Simulation summary

r²SCAN+rVV10 predicts that rhombohedral SbSiTe3 (space group No. 148) (calculated at 300 K) has a κ-weighted median phonon group velocity for transport along the least conductive direction of 0.94 km/s and a median heat-carrier lifetime in the least thermally conductive direction of 47 ps.

r²SCAN + SOC predicts that electrons in NbSbO4 (space group Pna21) has a Seebeck coefficient S at T = 900 K and doping concentration 1e+18 cm⁻³ of -831 uV/K, a Seebeck coefficient S at T = 900 K and doping concentration 1e+19 cm⁻³ of -633 uV/K, a Seebeck coefficient S at T = 900 K and doping concentration 1e+20 cm⁻³ of -434 uV/K and a Seebeck coefficient S at T = 900 K and doping concentration 1e+21 cm⁻³ of -236 uV/K.

r²SCAN+rVV10 gives orthorhombic Ca8P5 (space group No. 38) a Ca-3d N(EF) per eV per Ca atom of 0.30 and a P-3p N(EF) per eV per P atom of 0.084.

r2SCAN predicts that monoclinic ScSbO4 (space group No. 14) has a highest phonon frequency ω_max of 782 1/cm, a highest Γ-point LO phonon wavenumber of 779 1/cm, a mean phonon frequency of 394 1/cm, a Debye temperature from the mean lattice vibrational frequency of 756 K, a largest frequency gap in the phonon band structure of 0 1/cm and a zero-point vibrational energy of 73.3 meV/atom.

r2SCAN gives orthorhombic ZrVCo2 (space group No. 62) a calculated electronic band gap of 0.0 eV.

r2SCAN gives tetragonal Y6ScIn (space group No. 123) a shear modulus of 26.8 GPa, a Young's modulus of 67.2 GPa, a Poisson's ratio ν of 0.26, a theoretical density of 4.77 g/cc, a bulk modulus of 45.9 GPa and a universal anisotropy factor AU of 0.56.

r2SCAN predicts that orthorhombic InP4N7 (100) (space group No. 31) (P-terminated, with N beneath, from the bulk band edges) has a surface IP of 6.5 eV.

r2SCAN predicts that orthorhombic Mg2HfIn4 (space group No. 65) has an optical reflectivity R at 450 nm of 59 %, an optical reflectivity R at 550 nm of 58 %, an optical reflectivity R at 633 nm of 61 % and an optical reflectivity R at 650 nm of 62 %.

r²SCAN+SOC gives Co2FeSi (space group Fm-3m) a D(E) averaged from about 0.2 eV below to about 0.2 eV above EF of 0.206 states/eV per atom, a highest spin magnetic moment among all atomic sites of 3.092 μB and a largest absolute orbital contribution to an atom's magnetic moment of 0.038 μB. In experiments on it, the ordered moment is 2.6 μB (L2_1 full Heusler, for Fe, 300 K, XMCD at L2).

r2SCAN predicts that tetragonal GaMoSbO6 (space group No. 102) has a V/N of 11 Å³/atom.

HSE06 predicts that the (10-10) surface of Nb2RuAl3 (space group P63/mmc) (13.4 Å film) (remark: doubtful: it includes the strain energy of another functional's geometry) has an E_surf of 1.9 J/m2.

r²SCAN+rVV10 gives monoclinic KLaSiS4 (space group No. 11) a closest Si–S contact distance of 2.10 Å, a closest La–S contact distance of 2.88 Å and a closest K–S contact distance of 3.23 Å.

r²SCAN+rVV10 predicts that the tantalum nitride (100)/1L tin disulfide contact (remark: the sheet didn't stay whole) has an interfacial separation d_int of 2.352 Å and a work function Φ of the contact of 3.128 eV.

r²SCAN+U gives Ti2Ge2O5 (space group P2221) a net spin moment of 0.0 μB per atom.

r²SCAN+rVV10 predicts that Ba2La2Se5 (space group Cmce) (at 600 K) has an intragranular κ_lat along the a axis (grain size 100 nm) of 0.67 W/(m·K), a lattice thermal conductivity along the b axis within a single 100 nm grain of 0.63 W/(m·K) and a lattice thermal conductivity along the c axis within a single 100 nm grain of 0.72 W/(m·K).

r2SCAN predicts that orthorhombic Mn2Rh (space group No. 63) has a maximum local moment m_max of 3.78 μB, a net magnetization of 0.00 T, an absolute spin polarisation at the Fermi level of 0.00 % and an energy change from FM to the most stable non-FM ordering of -288.3 meV per magnetic atom.

PBEsol+DMFT gives La2Cu2O5 (space group P42/m) a largest screened d-shell local moment in the paramagnetic phase of 0.792 μB and a highest instantaneous on-site magnetic moment of the d electrons of 0.924 μB.

HSE06 gives orthorhombic BaCo2S3 (space group No. 63) a calculated lowest direct bandgap of 2.44 eV.

r2SCAN gives tetragonal YRhPdSi2 (space group No. 119) a plasma frequency of 4.02 eV, an rms Fermi velocity ⟨v_F²⟩^(1/2) of 4.29 ×10⁵ m/s, a ρλ of 15.8 ×10⁻¹⁶ Ω m², a lowest plasma frequency ωp of 3.22 eV, a maximum plasma frequency of 5.26 eV and a product of bulk resistivity and mean free path (ρ0λ) along the optimal axis of 10.6 ×10⁻¹⁶ Ω m².

optB86b-vdW predicts that A15 Cr3Pt (space group Pm-3n) has a softest optical mode frequency at q = 0 (negative if unstable) of 79.71 1/cm.

r2SCAN predicts that Ca3TlN (space group Pm-3m) has a V/N of 24 Å³/atom.

r2SCAN predicts that orthorhombic Hf2Ti3Ge4 (101) (space group No. 62) has a work function of 4.0 eV.

r²SCAN+rVV10 gives Immm CsO(010) on F-43m GaSb(111)A a work per unit area to separate the interface into two free surfaces of 0.71 J/m2, a minimum atom–atom distance between film and substrate of 2.04 Å and an interface dipole barrier of -2.45 eV.

r2SCAN gives orthorhombic MgCu6Ga6 (space group No. 71) an unscreened Drude plasma energy of 5.60 eV, an unscreened plasma energy (minimum over polarisation directions) of 5.41 eV, an energy of the lowest plasmon mode of 14.77 eV, a −ε′/ε″ (633 nm) of 0.50, a total solar absorptance of an opaque surface of 26 % and a T_vis of a 10 nm film of 15 %.